Computed values

compound; symmetry; method; remark; result; expt.
titanium tin hydride Ti₃SnH₂; No. 131; r2SCAN meta-GGA; the magnetic order is undecided; "largest atomic moment 0.22 μB; magnetisation 0.20 T; size of the spin polarisation at Fermi level 20 %; lead of parallel spins over the best other order 4 meV per magnetic atom"; -
Na₃VNF₅; No. 2; r²SCAN+U; -; "largest atomic moment 1.70 μB; magnetisation 0.00 T; lead of parallel spins over the best other order -239.5 meV per magnetic atom"; -
MnV₃(OH)₁₂; No. 1; r²SCAN+U+rVV10; -; "largest atomic moment 4.08 μB; magnetisation 0.55 T; lead of parallel spins over the best other order 3 meV per magnetic atom"; -
MnAlSi; P4/nmm; r2SCAN meta-GGA; -; "largest atomic moment 2.20 μB; magnetisation 0.60 T; size of the spin polarisation at Fermi level 25 %; lead of parallel spins over the best other order 20 meV per magnetic atom"; -
GdLuGa₂Al₄ intermetallic; No. 123; r2SCAN meta-GGA; -; "largest atomic moment 7.13 μB; magnetisation 0.00 T; size of the spin polarisation at Fermi level 0.0 %; lead of parallel spins over the best other order -25 meV per magnetic atom"; -
WRe₃N₄Cl₈; No. 5; r²SCAN+U+rVV10; the magnetic order is undecided; "largest atomic moment 0.40 μB; magnetisation 0.04 T; lead of parallel spins over the best other order 0.0 meV per magnetic atom"; -
vanadium trichloride (VCl₃); No. 148; DFT (PBE); -; "largest atomic moment 1.75 μB; magnetisation 0.21 T; size of the spin polarisation at Fermi level 100 %; lead of parallel spins over the best other order 0.0 meV per magnetic atom"; -
gaspéite (nickelous carbonate); -; r²SCAN+U; -; "largest atomic moment 1.72 μB; magnetisation 0.00 T; lead of parallel spins over the best other order -4.4 meV per magnetic atom"; ordered moment 1.9 μB (for Ni, at 4.5 K, by neutron diffraction, on a powder)
sodium ruthenium fluoride Na₂RuF₆; No. 162; r2SCAN meta-GGA; -; "largest atomic moment 1.19 μB; magnetisation 0.00 T; lead of parallel spins over the best other order -1 meV per magnetic atom"; -
tau-Ta₂Co₂₁B₆; -; r2SCAN meta-GGA; the magnetic order is undecided; "largest atomic moment 2.11 μB; magnetisation 1.01 T; size of the spin polarisation at Fermi level 40 %"; -
barium gadolinium lutetium oxide Ba₃Gd₂Lu₂O₉; No. 146; r2SCAN meta-GGA; -; "largest atomic moment 6.83 μB; magnetisation 0.00 T; lead of parallel spins over the best other order -4 meV per magnetic atom"; -
barium ruthenium boride BaRuB; No. 129; DFT (PBEsol); -; "largest atomic moment 0.08 μB; magnetisation 0.09 T; size of the spin polarisation at Fermi level 24 %"; -
cobaltic fluoride (CoF₃); No. 88; r²SCAN+U; -; "largest atomic moment 3.11 μB; magnetisation 0.00 T; lead of parallel spins over the best other order -95 meV per magnetic atom"; CoF3 (rhombohedral VF3 type, R-3c): ordered moment 4.4 μB (for Co, neutron diffraction)
VCl₂F₂; No. 139; r²SCAN+rVV10; -; "largest atomic moment 0.89 μB; magnetisation 0.00 T; lead of parallel spins over the best other order -39 meV per magnetic atom"; -
barium nickel tin oxide Ba₂NiSnO₆; No. 225; PBE+U; -; "largest atomic moment 1.54 μB; magnetisation 0.00 T; size of the spin polarisation at Fermi level 99 %; lead of parallel spins over the best other order 142 meV per magnetic atom"; -
lithium lanthanum nickel nitride Li₄LaNi₂N₃; No. 166; r2SCAN meta-GGA; -; "largest atomic moment 0.69 μB; magnetisation 0.00 T; lead of parallel spins over the best other order -11 meV per magnetic atom"; -
Mn₂RhZn intermetallic; No. 139; r2SCAN meta-GGA; -; "largest atomic moment 3.87 μB; magnetisation 0.00 T; size of the spin polarisation at Fermi level 0.0 %; lead of parallel spins over the best other order -55.9 meV per magnetic atom"; -
double perovskite Ca2FeWO6; P21/c; r2SCAN meta-GGA; the magnetic order is undecided; "largest atomic moment 3.50 μB; magnetisation 0.40 T; size of the spin polarisation at Fermi level 100 %; lead of parallel spins over the best other order 3 meV per magnetic atom"; -
Ti₂FeRh intermetallic; No. 225; r2SCAN meta-GGA; -; "largest atomic moment 1.89 μB; magnetisation 0.17 T; size of the spin polarisation at Fermi level 44 %; lead of parallel spins over the best other order 33 meV per magnetic atom"; -
Mn₄NBr₅; No. 12; r²SCAN+U+rVV10; -; "largest atomic moment 4.30 μB; magnetisation 0.00 T; lead of parallel spins over the best other order -127 meV per magnetic atom"; -
thallium nickel cobalt chloride Tl₂NiCoCl₆; No. 11; r²SCAN+U+rVV10; the magnetic order is undecided; "largest atomic moment 2.66 μB; magnetisation 0.00 T; lead of parallel spins over the best other order -1 meV per magnetic atom"; -
Mn2Ni3Si; P63/mmc; r2SCAN meta-GGA; -; "largest atomic moment 3.88 μB; magnetisation 0.00 T; size of the spin polarisation at Fermi level 0.0 %; lead of parallel spins over the best other order -23.9 meV per magnetic atom"; -
Eu3O2(OH)2; R-3m; DFT (PBE); -; "largest atomic moment 6.65 μB; magnetisation 1.91 T; size of the spin polarisation at Fermi level 100 %; lead of parallel spins over the best other order 1 meV per magnetic atom"; -
tantalum molybdenum chloride TaMoCl₇; No. 131; r²SCAN+U; -; "largest atomic moment 2.09 μB; magnetisation 0.00 T; lead of parallel spins over the best other order -45 meV per magnetic atom"; -
GdZrTeI₅; No. 1; r2SCAN meta-GGA; -; "largest atomic moment 7.01 μB; magnetisation 0.24 T; lead of parallel spins over the best other order 0.0 meV per magnetic atom"; -
barium iron chloride Ba₂FeCl₆; No. 225; DFT (PBE); -; "largest atomic moment 3.38 μB; magnetisation 0.00 T; lead of parallel spins over the best other order -416 meV per magnetic atom"; -
RbPdF3; Pm-3m; r2SCAN meta-GGA; -; "largest atomic moment 1.22 μB; magnetisation 0.00 T"; -
europium(II) carbodiimide (EuCN₂); No. 62; r2SCAN meta-GGA; -; "largest atomic moment 6.74 μB; magnetisation 1.27 T; lead of parallel spins over the best other order 5 meV per magnetic atom"; -
manganese vanadium oxide MnVO₃; No. 63; PBE+U; -; "largest atomic moment 4.05 μB; magnetisation 0.91 T; lead of parallel spins over the best other order 1 meV per magnetic atom"; -
scandium iron silicide ScFe₄Si₈; No. 139; r2SCAN meta-GGA; the magnetic order is undecided; "largest atomic moment 0.43 μB; magnetisation 0.00 T; size of the spin polarisation at Fermi level 0.0 %; lead of parallel spins over the best other order -1 meV per magnetic atom"; -
LaGdAu₂ intermetallic; No. 225; r2SCAN meta-GGA; -; "largest atomic moment 7.18 μB; magnetisation 0.00 T; size of the spin polarisation at Fermi level 0.0 %; lead of parallel spins over the best other order -17 meV per magnetic atom"; -
europium yttrium beryllium fluoride EuYBeF₇; No. 146; r2SCAN meta-GGA; the magnetic order is undecided; "largest atomic moment 6.77 μB; magnetisation 0.62 T; lead of parallel spins over the best other order 0.0 meV per magnetic atom"; -